According to r2SCAN meta-GGA, Ag$_{2}$S$_{4}$SiZn (Pc) has a cell volume per atom of 20.9 Å3/atom.
According to LAK, CoInSn$_{4}$ (P4/mmm) has a cell volume per atom of 26.3 Å3/atom.
At the r2SCAN meta-GGA level, PbTe (P63/mmc) (+1.6% uniaxial strain along [11-20]) shows a cell volume per atom of 35.6 Å3/atom. When unstrained PbTe (Fm-3m) is measured, the volume is 33.90 Å³/atom (diffraction).
At the GFN1-xTB (tight binding) level, AlAsB$_{3}$N$_{3}$ (Pmm2) shows a cell volume per atom of 9.8 Å3/atom.
At the r2SCAN meta-GGA level, Sr$_{2}$Zn$_{3}$ (Cmce) shows a cell volume per atom of 25.9 Å3/atom.
According to r2SCAN meta-GGA, Ga$_{3}$MgPd$_{4}$ (R3) has a cell volume per atom of 15.0 Å3/atom.
According to r2SCAN meta-GGA, ordered In$_{0.5}$Ga$_{2.5}$Sn$_{2}$ (P4/mmm) has a cell volume per atom of 22.7 Å3/atom.
According to r2SCAN+D3(BJ), IrRhW$_{2}$ (I4/mmm) has a cell volume per atom of 14.6 Å3/atom.
According to DFT (PBEsol), BeSe$_{4}$TeZn$_{4}$ (R3m) has a cell volume per atom of 22.3 Å3/atom.
At the DFT (PBEsol) level, Hf4SiGe3 (Pm) shows a cell volume per atom of 17.5 Å3/atom.
At the r2SCAN+rVV10 level, C$_{15}$H$_{11}$CuN$_{11}$ (P$\bar{1}$) shows a cell volume per atom of 10.3 Å3/atom.
At the mBEEF level, L12 FePt$_{3}$ (uniaxially strained by +1.6% along [111]) (remark: not the ground state) shows a cell volume per atom of 14.2 Å3/atom. As measured, unstrained FePt3 (Pm-3m) has a volume of 14.42 Å³/atom (diffraction).
At the HSE06 hybrid DFT level, In$_{2}$Pd$_{4}$Zr$_{3}$ (P$\bar{3}$m1) (pressure: 9 GPa) shows a cell volume per atom of 17.3 Å3/atom.
At the r2SCAN+rVV10 level, TaSe2 (P-1) shows a cell volume per atom of 22.2 Å3/atom. As measured, TaSe2 (P63/mmc) has a volume of 21.75 Å³/atom (diffraction).
At the r2SCAN meta-GGA level, As$_{4}$CaHfY$_{2}$ (P2/m) shows a cell volume per atom of 23.5 Å3/atom.
According to r2SCAN meta-GGA, LaO$_{9}$Sb$_{3}$ (Cmcm) has a cell volume per atom of 13.2 Å3/atom. In experiments on LaO9Sb3 (P21/m), the volume is 13.25 Å³/atom (293 K, diffraction).